Calculated properties

Q: What does HISS give for linzhiite (FeSi₂)?
A: The lowest optical phonon at the zone centre (negative if imaginary) is 241.1 cm⁻¹.

Q: What does r2SCAN+rVV10 give for CuRhTe₄ in No. 10?
A: The resistivity times mean free path along worst axis is 63.0 ×10⁻¹⁶ Ω m².

Task: estimate the DFT (r2SCAN) result for ordered Mg₀.₅Cd₀.₅Ag in No. 225.
Answer: magnetic moment 0.00 μB/atom

Q: What does DFT (r2SCAN) give for ordered Cd₀.₂₅Zn₀.₇₅O in No. 156 (at T = 300 K)?
A: The lattice thermal conductivity (a) is 16 W/(m K), the lattice thermal conductivity (b) is 16 W/(m K) and the lattice thermal conductivity (c) is 7.3 W/(m K).

Task: estimate the r2SCAN with HSE06 band edges result for neodymium substituting for calcium in CaIn₂F₈ in No. 12 (remark: 4f levels left out).
Answer: transition level above valence band (+1/0) 5.77 eV and transition level below conduction band (+1/0) 1.13 eV

Q: What does HSE06 + SOC give for n-type carriers in SrAg₆F₈ in No. 148?
A: The Seebeck coefficient at 300 K (doping 1e+18 per cm³) is -434 μV/K, the Seebeck coefficient at 300 K (doping 1e+19 per cm³) is -241 μV/K and the Seebeck coefficient at 300 K (doping 1e+20 per cm³) is -85 μV/K.

Q: What does DFT (r2SCAN) give for SrCaAgSi₃ in No. 69?
A: The mean Bader basin volume (Sr) is 18.8 Å³, the mean Bader basin volume (Ca) is 15.0 Å³, the mean Bader basin volume (Ag) is 26.5 Å³ and the mean Bader basin volume (Si) is 25.4 Å³.

Task: estimate the r2SCAN-L result for Sb₂S₅ in No. 15.
Answer: formation energy 0.01 eV/atom

Q: What does hybrid DFT (HSE06) give for RhCu in No. 221?
A: The density of states within about 0.2 eV of the Fermi level is 0.423 states/eV per atom, the spin polarisation near the Fermi level is -67.65 % and the largest spin moment on one atom is 1.142 μB.

Task: estimate the DFT (r2SCAN) result for WRh3 in P63/mmc.
Answer: rms displacement along one axis at 0 K (W) 0.027 Å and rms displacement along one axis at 0 K (Rh) 0.031 Å

Q: What does r2SCAN+U give for Cs₂Mo₂O₇ in No. 9?
A: The shear modulus is 10 GPa and the Young's modulus is 23 GPa.

Task: estimate the r2SCAN+rVV10 result for amorphous Ge19In16As5Se60 (remark: a learned potential made the glass; this method failed its lab check; its conductivities tend to be low).
Answer: Allen-Feldman thermal conductivity at 300 K 0.176 W/(m K) and thermal diffusivity at 300 K 0.127 mm²/s

Task: estimate the DFT (r2SCAN) result for La₅Mg in No. 189.
Answer: bulk modulus 26 GPa

Task: estimate the hybrid DFT (HSE06) result for La₂MoO₆ in No. 14.
Answer: calculated band gap 3.74 eV
As measured, La2MoO6 (I-42m) has a band gap of 3.65 eV (powder, absorption edge from reflection spectrum).

Task: estimate the optB88-vdW result for Hf₃SeS₅ in No. 146.
Answer: elastic constant C13 11.61 GPa, elastic constant C33 42.96 GPa, elastic constant C44 11.49 GPa and Poisson's ratio (Hill average) 0.227

Task: estimate the DFT (r2SCAN) result for HfCoNiSi₂ in No. 66.
Answer: lattice constant a 5.209 Å, lattice constant b 9.646 Å, lattice constant c 5.236 Å, density 8.893 g/cm³ and mean distance to the nearest neighbour 2.351 Å

Task: estimate the r2SCAN with HSE06 band edges result for Hg on Ag's site in Ag4HgGe2S7 in Cc (site 4a at 0.06 0.28 0.36, in the growth that favours it most).
Answer: formation energy with Fermi level in mid gap 0.01 eV

Q: What does HSEsol give for Cu₂NiSnO₄ in No. 10 (90° spiral magnetic order)?
A: The largest spin moment on one atom is 1.692 μB and the energy relative to the parallel start is -1.083 meV per Ni atom.

Q: What does DFT (r2SCAN) give for Sr₂Rh₃ZnGa₄ in No. 115?
A: The mean Bader charge (Sr) is 1.39 e, the mean Bader charge (Rh) is -1.04 e, the mean Bader charge (Zn) is -0.10 e and the mean Bader charge (Ga) is 0.11 e.

Q: What does r2SCAN+rVV10 with HSE06 band edges give for InOBr on ZrSSe?
A: The electron barrier from the lower sheet into the upper is 0.665 eV.

Task: estimate the DFT (r2SCAN) result for BaAg₂ZnSi in No. 44.
Answer: density of states within about 0.4 eV of the Fermi level 0.320 states/eV per atom

Q: What does r2SCAN + SOC give for C₁₂H₉ClMnN₈ in No. 2?
A: The magnetic anisotropy constant is 0.012 MJ/m³ and the magnetic anisotropy energy is 0.025 meV per magnetic atom.

Q: What does hybrid DFT (HSE06) give for a-Al₀.₄₁Si₀.₃₈Y₀.₂₁O₁.₆₉ (remark: a learned potential made the glass)?
A: The calculated gap with tail states is 5.652 eV.

Task: estimate the DFT (r2SCAN) result for Li₂CuBr₄ in No. 12.
Answer: electron density of states mass 7.9 m_e, effective density of conduction states at 300 K 5.5e+20 per cm³, distance to the next conduction band of its spin 3.87 eV, hole mass 2.8 m_e, hole density of states mass 2.9 m_e and effective density of valence states at 300 K 1.2e+20 per cm³